First-principles data

ZrNbMo2S8 (space group P-6m2) / r2SCAN+D3(BJ) / volume: 19.3 Å³ per atom
Y2O2Te (space group I4/mmm, No. 139) / rSCAN / volume: 19.0 Å³ per atom
Ru15Ti9Ge8 (space group Amm2, No. 38) / r2SCAN meta-GGA / volume: 13.9 Å³ per atom
Sn2AlAg3Sr6 (space group C2, No. 5), uniaxial strain ε = +2% along [001] / HSE06 hybrid DFT / volume: 34.1 Å³ per atom
AuI (space group P42/ncm, No. 138) / LAK (remark: it relaxed far from the starting structure) / volume: 38.5 Å³ per atom [experiment: volume 32.48 Å³/atom (diffraction)]
ZrGa5La3O14 (space group P321, No. 150) / r2SCAN meta-GGA / volume: 13.4 Å³ per atom
rhombohedral Bi (space group R-3m) / r2SCAN meta-GGA / volume: 36.8 Å³ per atom [experiment: volume 35.07 Å³/atom (78 K, diffraction)]
FeKO2 (space group R3, No. 146) / r2SCAN meta-GGA / volume: 18.0 Å³ per atom [experiment: FeKO2 (Pbca): volume 15.55 Å³/atom (diffraction)]
AlZnAsSe (space group I212121, No. 24) / HSE06 hybrid DFT / volume: 23.1 Å³ per atom
Sn7InZn8Cu16HTe7Se24 (space group Cm, No. 8) / HSEsol / volume: 23.6 Å³ per atom
TiTaV2Ge2 (space group P4mm) / r2SCAN meta-GGA / volume: 15.0 Å³ per atom
PdBaC8 (space group Pmm2, No. 25) / r2SCAN+rVV10 / volume: 11.8 Å³ per atom
Sc2Ca2O5 (space group Pnnm, No. 58) / r2SCAN meta-GGA / volume: 12.2 Å³ per atom
Zr4BaSi2 (space group Pbcm, No. 57) / r2SCAN meta-GGA / volume: 25.3 Å³ per atom
Ge8SiC (space group Imm2) / r2SCAN meta-GGA / volume: 20.1 Å³ per atom
MoO3 (space group P63, No. 173) / DFT (PBEsol) / volume: 12.1 Å³ per atom [experiment: MoO3 (Pnma): volume 12.68 Å³/atom (diffraction)]
Cu2BaGeSe4 (space group I222, No. 23), (001) in-plane biaxial strain of -1.5% / HSE06 hybrid DFT / volume: 25.9 Å³ per atom
Ba2Lu2O5 (space group P4/mmm) / HISS+SOC / volume: 17.1 Å³ per atom
Al2MnY6 (space group P-62m, No. 189) / r2SCAN meta-GGA / volume: 27.6 Å³ per atom
alpha-Zr (space group P63/mmc) / SCAN / volume: 23.5 Å³ per atom [experiment: volume 23.28 Å³/atom (diffraction)]
Zn5Ir (space group Cmmm, No. 65) / r2SCAN meta-GGA / volume: 13.8 Å³ per atom
Sc2SeSCl2 (space group Pmm2) / HSE06+D3 / volume: 24.5 Å³ per atom
Cu3Ge (space group Pm-3m, No. 221) / r2SCAN+rVV10 / volume: 12.3 Å³ per atom
CeLi2Cs2S4 (space group C2/m, No. 12) / r2SCAN+rVV10 / volume: 26.1 Å³ per atom